Calculated properties

BeZnSi2As4 (I-4, tetragonal), temperature: 300 by HSE06 -> lattice thermal conductivity along the c axis at 300 K (BTE, HSE06) 37.32 W m-1 K-1
aluminum tantalate (I41md, tetragonal), temperature: 300 by HSE06 -> lattice thermal conductivity along the c axis at 300 K (BTE, HSE06) 10.62 W m-1 K-1; vs observed: AlTaO4 (C2/m): thermal conductivity = 3.9 W/(m K) (polycrystal, 94.5% dense, 298 K, laser flash with DSC heat capacity)
Cu2ZnGeTe3S (Cm, monoclinic), temperature: 300 by HSE06 -> lattice thermal conductivity along the c axis at 300 K (BTE, HSE06) 5.26 W m-1 K-1
BaMgNi2O6 (R-3, rhombohedral), temperature: 300 by HSE06 -> lattice thermal conductivity along the c axis at 300 K (BTE, HSE06) 7.63 W m-1 K-1
takedaite (calcium orthoborate), temperature: 300 by HSE06 -> lattice thermal conductivity along the c axis at 300 K (BTE, HSE06) 1.54 W m-1 K-1